We ran r²SCAN on NaCdF4 (sodium cadmium fluoride) [P21/c] and found that its ΔHf is -2.18 eV/atom. We ran r²SCAN on the Ba-Rh-Ga compound BaRhGa2 [Pmmn] and found that its ΔHf is -0.61 eV/atom. When MnSe5 (manganese selenide) [P2/m] is calculated with r2SCAN+rVV10, the ΔHf is -0.24 eV/atom. We ran LDA on cubic Cl6K2Re (remark: not the ground state; doubtful: it includes the strain energy of another functional's geometry) and found that its ΔHf is -1.44 eV/atom. In experiments on Cl6K2Re (Fm-3m), the formation enthalpy is -1333 kJ/mol. When C8H12O4S [P21] is calculated with r2SCAN+rVV10, the ΔHf is -0.37 eV/atom. We ran r²SCAN on C2N2Nb2TaTi [R-3m] and found that its ΔHf is -1.10 eV/atom. When Y2NiC4 (yttrium nickel carbide) [Ibam] is calculated with r²SCAN, the ΔHf is -0.37 eV/atom. We ran r²SCAN on Ce2FHTe2 [P-6m2] and found that its ΔHf is -2.16 eV/atom. We ran r²SCAN on NaPr2RuO6 (sodium praseodymium ruthenium oxide) [P21/c] and found that its ΔHf is -2.60 eV/atom. When MnAlSi (manganese aluminum silicide) [Fdd2] is calculated with r2SCAN+rVV10, the ΔHf is -0.28 eV/atom. When ordered Ta0.25Nb0.75Ni4Al [P-43m] is calculated with r²SCAN, the ΔHf is -0.31 eV/atom. We ran r2SCAN+rVV10 on Bi2CrSe4 (bismuth chromium selenide) [C2/m] and found that its ΔHf is -0.50 eV/atom. We ran r²SCAN on the Ca-Y-Zn compound CaY2Zn [P4mm] and found that its ΔHf is -0.12 eV/atom. When the Zr-Mn-Fe compound ZrMnFe [Imma] is calculated with r²SCAN, the ΔHf is -0.13 eV/atom. When ordered HfSn0.5Si0.5O4 [P2/m] is calculated with LDA (remark: doubtful: it includes the strain energy of another functional's geometry), the ΔHf is -3.08 eV/atom. When AsHf8Sb2 [C2/m] is calculated with r²SCAN, the ΔHf is -0.49 eV/atom. When HfNiCuAl [P-3m1] is calculated with r2SCAN+rVV10, the ΔHf is -0.51 eV/atom. We ran HSE06+D3 on ScSiTe3 [R-3] and found that its ΔHf is -0.81 eV/atom. When D03 AlFe3 is calculated with r²SCAN, the ΔHf is -0.14 eV/atom. Experiment gives AlFe3 (Fm-3m) a formation enthalpy of -78 kJ/mol, or -0.202 eV/atom (assessed experimental data). We ran r2SCAN+rVV10 on Na2Pb3PuS6 (sodium lead plutonium sulfide) [C2/m] and found that its ΔHf is -1.17 eV/atom. When Y2NS [R-3m] is calculated with r²SCAN, the ΔHf is -2.10 eV/atom. When Y2BC2 [I4/mmm] is calculated with PBEsol, the ΔHf is -0.50 eV/atom. When Y8NiGa2 [C2/m] is calculated with r²SCAN, the ΔHf is -0.29 eV/atom. We ran r2SCAN+D3(BJ)-ATM on Al2ZnGeO6 [R3] and found that its ΔHf is -2.54 eV/atom.